DFT results

Q: What does r²SCAN give for PbCu2O3 [C2/c]?
A: The total magnetic moment per atom is 0.00 Bohr magnetons per atom.

Q: What does SCAN give for K<sub>2</sub>PdBr<sub>4</sub> [P4/mmm, No. 123] (uniaxial strain ∥ [001]: +3%, transverse dimensions constant)?
A: The strain energy per atom is 1.629 meV/atom and the uniaxial stress σ (positive in tension) is 0.596 GPa.

Task: estimate the PBEsol result for YGaN2 [P3m1] (-2.25% biaxial strain in the (11-20) plane, other dimensions held).
Answer: strain energy per atom 14.81 meV/atom and half-trace of the in-plane stress tensor (compression negative) -7.058 GPa

Task: estimate the PBE result for wurtzite ZnSe (11-20) [P6<sub>3</sub>mc, No. 186] (film 7.9 angstroms in thickness).
Answer: E<sub>vac</sub> − E<sub>CBM</sub> 3.62 eV
In the lab, ZnSe (F-43m) shows a surface electron affinity of 4.09 eV (approximate value).

Q: What does an optimally tuned hybrid (PBE-based, with a spin-orbit correction) give for CsAsF<sub>6</sub> [R-3, No. 148]?
A: The computed E<sub>g</sub>,dir − E<sub>g</sub>,fund (OT hybrid functional) is 0.18 eV.

Q: What does r²SCAN give for InBO<sub>3</sub> [Pnnm, No. 58]?
A: The ΔE<sub>f</sub> is -2.21 eV/atom.

Task: estimate the PBE result for nickeline (NiAs) [P63/mmc] (remark: doubtful).
Answer: ⟨v<sub>F</sub>⟩ 5.221 10⁵ m/s

Q: What does r2SCAN, averaged at 300 K give for LiPbO(OH) [P4/nmm, No. 129]?
A: The mean hole effective mass m<sub>h</sub>* is 0.73 m_e.

Task: estimate the rev-vdW-DF2 result for SnBiSbTe4 [R3m].
Answer: volume per atom 33.3 A^3/atom

Task: estimate the r²SCAN result for a Si dopant on a Sb site (SiSb) in Ge<sub>2</sub>SbGaTe<sub>4</sub>Se [P3m1, No. 156] (1-in-4 replacement) (remark: doubtful: it includes the strain energy of another functional's geometry).
Answer: substitution energy 0.65 eV

Task: estimate the r2SCAN+U result for SrCrO3 [P4/mmm].
Answer: computed band gap 0.33 eV

Task: estimate the r²SCAN result for NaLaTi2O6 [P21/m].
Answer: volume per atom 12.2 A^3/atom

Task: estimate the r2SCAN, Reuss's bound at 300 K result for Li2TmZn4 [P63/mmc].
Answer: B<sub>R</sub> (300 K, r2SCAN) 38 GPa

Q: What does r2SCAN+rVV10 give for ε-FeO(OH)?
A: The volume per atom is 8.2 A^3/atom.
Experimentally, it has a volume of 8.19 Å³/atom (diffraction).

Task: estimate the r²SCAN result for Na<sub>3</sub>Al<sub>2</sub>As<sub>3</sub> [Cmcm, No. 63].
Answer: ρ 3.20 g cm⁻³ and atomization energy per atom 2.99 eV/atom

Q: What does the RPA on formation and cohesion (on PBEsol's orbitals) give for LiGaSi [P6<sub>3</sub>mc, No. 186]?
A: The RPA formation energy is -0.23 eV/atom and the cohesive energy in the random-phase approximation is 3.05 eV/atom.

Task: estimate the optB86b-vdW result for AlPS<sub>4</sub> [I-4, No. 82].
Answer: volume per atom 22.1 A^3/atom
In experiments on AlPS4 (P222), the volume is 23.99 Å³/atom (diffraction).

Task: estimate the r²SCAN result for Mn3CrRh4Te4 [P-4m2].
Answer: total magnetic moment per atom 1.29 Bohr magnetons per atom

Q: What does r2SCAN+rVV10 give for CsBeHBr<sub>2</sub> [P2<sub>1</sub>2<sub>1</sub>2<sub>1</sub>, No. 19]?
A: The ρ is 3.70 g cm⁻³, the energy above the convex hull of competing phases is 30 meV/atom and the atomization energy per atom is 3.22 eV/atom.

Q: What does r²SCAN give for NiBe<sub>3</sub>Al<sub>2</sub> [Cmcm, No. 63]?
A: The total magnetic moment per atom is 0.00 Bohr magnetons per atom.

Task: estimate the r²SCAN result for Rb<sub>3</sub>Lu<sub>2</sub>(AsO<sub>4</sub>)<sub>3</sub> [C2/c, No. 15].
Answer: volume per atom 15.4 A^3/atom

Q: What does HSE06 give for elpasolite Rb<sub>2</sub>KInF<sub>6</sub>?
A: The computed band gap is 7.45 eV.

Task: estimate the SevenNet-0 (machine-learned potential) result for Cs<sub>2</sub>FCl [R-3m, No. 166] (+1.2% isotropic strain within the (0001) plane).
Answer: strain energy per atom 0.896 meV/atom and half-trace of the in-plane stress tensor (compression negative) 0.328 GPa

Task: estimate the r2SCAN+rVV10 result for BaZnGeF6 [P21/m].
Answer: bulk modulus B 45 GPa

Task: estimate the PBEsol result for Ca<sub>2</sub>MoWO<sub>8</sub> [I-4, No. 82].
Answer: modulus of rigidity (Hill average) 33.64 GPa, Hill-averaged Young's modulus 88.77 GPa, highest Gamma-point phonon wavenumber of the calculated cell 902.5 cm⁻¹, ΔE<sub>mix</sub> vs. I41/a CaMoO<sub>4</sub> and I41/a CaWO<sub>4</sub> 0.193 meV/atom, ν (Hill average) 0.320 and longitudinal sound velocity v<sub>l</sub> (polycrystalline) 4.906 km/s

Task: estimate the r²SCAN result for LiCoAs [P4/nmm, No. 129].
Answer: ρ 5.43 g cm⁻³, energy above the convex hull of competing phases -8 meV/atom and electronic density of states at the Fermi level N(E<sub>F</sub>) 0.54 per eV per atom

Task: estimate the PBEsol, harmonic result for ThB<sub>4</sub> [P4/mbm, No. 127].
Answer: lowest zone-centre optic phonon wavenumber calculated with PBEsol (negative when imaginary) 98 cm⁻¹, PBEsol maximum zone-center phonon frequency without the nonanalytic term 1153 cm⁻¹, min ω<sub>ph</sub>(q) over cell-doubling q (PBEsol, < 0 if imaginary) 83 cm⁻¹, most negative phonon frequency (PBEsol, 0 if no imaginary modes) 0 cm⁻¹, highest phonon frequency calculated with PBEsol 1153 cm⁻¹ and average phonon wavenumber in GGA-PBEsol 526 cm⁻¹

Task: estimate the r2SCAN+rVV10 result for KHS [R3m, No. 160].
Answer: ΔE<sub>f</sub> -0.92 eV/atom
Experimentally, KHS (R-3m) has a formation enthalpy of -264.3 kJ/mol, or -0.9131 eV/atom (298.15 K).

Task: estimate the r2SCAN+U result for K<sub>3</sub>Co<sub>3</sub>GeO<sub>8</sub> [P-4, No. 81].
Answer: ρ 3.44 g cm⁻³

Task: estimate the r2SCAN+rVV10 result for KLaO2 [R-3m].
Answer: ρ 4.76 g cm⁻³, energy above the convex hull of competing phases -115 meV/atom and atomization energy per atom 5.62 eV/atom
Measurements on KLaO2 (R-3m) find a density of 4.72 g/cm³ (α-NaFeO2 type, X-ray density).

Q: What does isotropic Eliashberg theory in PBEsol give for ThRhH<sub>6</sub> [F-43m, No. 216]?
A: The isotropic Migdal–Eliashberg critical temperature is 0.0 K.

Task: estimate the r²SCAN result for NbTi3N4 [P4/mmm].
Answer: stiffness matrix element C33 656.3 GPa, stiffness matrix element C44 152.0 GPa, ν (Hill average) 0.248, longitudinal sound velocity v<sub>l</sub> (polycrystalline) 9.420 km/s, polycrystalline transverse sound velocity 5.452 km/s and θ<sub>D</sub> from the mean sound velocity 841.0 K